Simulation summary

compound	space group	system	expt.	theory	remark	calculated smallest direct gap [eV]
RuTe2	Pa-3	-	-	GGA-PBEsol	doubtful: the gap is so narrow that the bands may be crossed or inverted	0.252
rock-salt sodium hydride	-	P = 3 GPa	-	r²SCAN	-	5.484
cubic gallium phosphide	-	(001) biaxial strain, ε∥ = +1.5%, ε⊥ = 0	unstrained GaP (zincblende, F-43m): smallest direct gap = 2.78 eV (300 K)	GW (G0W0@PBEsol)	-	2.405
O3-NaRhO₂	R3̄m	biaxially strained by +1% in the (112̄0) plane	unstrained NaRhO2 (R-3m): band gap = 1.8 eV (298 K, UV-vis diffuse reflectance)	GGA-PBE	-	1.371
Cs₂HgO₂	I4/mmm	-	-	GGA-PBEsol	-	2.314
silicon disulfide	P3₂21	-	-	LDA	-	2.269
rutile tin dioxide	-	biaxially strained by -1% in the (001) plane	unstrained SnO2 (P42/mnm): band gap = 3.6 eV (300 K, optical)	PBEsol+D3	-	0.488
indium monosulfide	P6₃/mmc	same cell size and shape as InSe	unstrained InS (orthorhombic, Pnnm): smallest direct gap = 2.58 eV (single crystal, 10 K, optical absorption)	LDA	-	0.213
c-boron nitride	-	under uniaxial strain of +1.2% in the [110] direction	BN (hexagonal (layered), P63/mmc): smallest direct gap = 6.42 eV (film, 300 K, photocurrent excitation spectroscopy)	HSE03	-	10.10
cubic BAs	F-43m	-	smallest direct gap = 4.12 eV (zinc blende, 300 K, spectroscopic ellipsometry)	PBE+D4	-	3.330
GaBAs₂	R3m	biaxially strained by -2.25% in the (0001) plane	-	revPBE	-	0.231
KLaTe₂	R3̄m	-	-	rSCAN	-	2.479
ZnHgSTe(112̄0) surface	P3m1	4.3 Å slab	-	HSE06+D3(BJ)	-	2.931
KO3Br	R3m	-	-	GGA-PBE	-	3.700
Sc3AlN4	P3m1	on the lattice of Ga3AlN4	-	r²SCANh	-	4.057
zirconium disulfide	-	nanosheet, bilayer, 180° twist, S above subsurface S	-	HSE	-	2.530
zinc-blende ZnSe	F4̄3m	(110) biaxial strain, ε∥ = +3%, ε⊥ = 0	unstrained ZnSe (zincblende, F-43m): band gap = 2.7 eV (298 K)	HSE03	-	1.940
KInTe₂	I4/mcm	same cell size and shape as TlInTe₂	-	GGA-PBE	-	1.094
CdPbSe₂	P4̄m2	-	-	PBE0@PBE	-	2.326
tin disulfide	-	nanosheet, bilayer, parallel stacking, S above subsurface S	-	LDA	-	1.549
MgGa₂SiO₆	P6̄m2	P = 4.5 GPa	-	HSE03	-	2.055
AlGa₃As₄(010) surface	Cm	4.0 Å slab	Ga0.75Al0.25As (alloy, F-43m): band gap = 1.81 eV (film, 300 K, direct, reflectivity)	HSE06@PBE	-	2.520
zinc-blende ZnO	-	under uniaxial strain of +2.4% in the [110] direction	unstrained ZnO (zinc blende, F-43m): band gap = 3.27 eV	LDA	-	0.569
platinum(II) sulfide	P4₂/mmc	biaxially strained by -4.5% in the (001) plane	unstrained PtS (tetragonal, B17, P42/mmc): optical gap = 0.8 eV (polycrystal)	GW (G0W0@PBE)	-	0.850